Simulation summary

Tb2O2Te in I4/mmm, electrons by r2SCAN + spin-orbit coupling => highest power factor normalised by the relaxation time at 300 K 11 ×10¹⁰ W/(m K² s), highest power factor normalised by the relaxation time at 600 K 23 ×10¹⁰ W/(m K² s), highest power factor normalised by the relaxation time at 900 K 34 ×10¹⁰ W/(m K² s)
Y₃CuO₆ in P1̄, holes by HSE06 + spin-orbit coupling => Seebeck coefficient at 900 K and a carrier concentration of 1e+18 cm⁻³ 778 uV/K, Seebeck coefficient at 900 K and a carrier concentration of 1e+19 cm⁻³ 579 uV/K, Seebeck coefficient at 900 K and a carrier concentration of 1e+20 cm⁻³ 381 uV/K, Seebeck coefficient at 900 K and a carrier concentration of 1e+21 cm⁻³ 183 uV/K
Ba5As2O2 in Ima2 by r2SCAN and r2SCAN+rVV10 (remark: signs depend on the cell's orientation) => Pockels tensor component r23 3.24 pm/V, Pockels tensor component r51 1.94 pm/V, Pockels tensor component r33 -1.61 pm/V, Pockels tensor component r42 0.48 pm/V, Pockels tensor component r13 0.36 pm/V
orthorhombic yttrium orthoferrite by BLYP (remark: the highest polar mode's) => TO(Γ) frequency 502 cm-1
γ-Y2Si2O7 in P21/c by r2SCAN => conduction-band density-of-states effective mass 0.55 m₀, conduction band effective density of states N_c at 300 K 1e+19 per cm³, energy distance from the lowest conduction band to the next 0.69 eV, effective mass of a hole (m*_h) 3.2 m₀, hole DOS effective mass 3.1 m₀, effective density of states in the valence band at 300 K 1.4e+20 per cm³
ordered MgSiAs₁.₅P₀.₅ in C2, Si vacancy defect by r2SCAN with HSE06 band edges (remark: further charges may be stable) => ZPL (e⁻ capture at q = +1) 1.23 eV, mean phonon energy of the q → q − 1 electron-capture transition with q = +1 24 meV
ordered Mg₀.₂Zn₀.₈S₀.₆Te₀.₄ in R3m by PBEsol => volume 23.3 Å3/atom
Ba4Nb2O9 in P63/m, Ba vacancy, site 4f at 1/3 2/3 0.14 by r2SCAN with HSE06 band edges (remark: further charges may be stable) => ZPL (e⁻ capture at q = 0) 3.49 eV
TaVIr₆Al₄ in I4/mmm, +2.4% [001] uniaxial strain by HSE06 => volume 13.9 Å3/atom
NbCu₂ in I4/mmm, cell parameters taken from NbPt₂ by HSEsol => min. optical phonon freq. at Γ (imag. as negative) 141.1 cm-1
PaHTeS in R3m by r2SCAN+rVV10 => Bader partial charge averaged over Pa sites 2.09 e, Bader partial charge averaged over H sites -0.52 e, Bader partial charge averaged over Te sites -0.60 e, Bader partial charge averaged over S sites -0.98 e
Sr2HgBiP in P21/m by r2SCAN+rVV10 => heat of formation -0.91 eV atom⁻¹
ordered SrSe₀.₂₅S₀.₇₅ in C2/m by r2SCAN+rVV10 => volume 28.0 Å3/atom
TlAgHgF₆ in P4₂nm by r2SCAN => DOS at the Fermi level (SOC included) 0.11 per eV per atom
BaMnSiSe₄ in P2₁/m, for T = 300 K by r2SCAN+rVV10 => frequency at which the normalised accumulated lattice thermal conductivity reaches 50% 32 cm-1, frequency at which the normalised accumulated lattice thermal conductivity reaches 90% 92 cm-1
Ca3Co2O6 in C2/c by r2SCAN+U => Pugh ratio (K/G) 2.10, longitudinal sound velocity v_L 7.20 km/s, shear wave velocity 3.89 km/s, v_m 4.34 km/s, Θ_D 578 K, minimum lattice thermal conductivity κ_min 1.7 W/m·K; vs measured: Ca3Co2O6 (R-3c): Debye temperature 415 K (single crystal, calorimetric, relaxation calorimetry)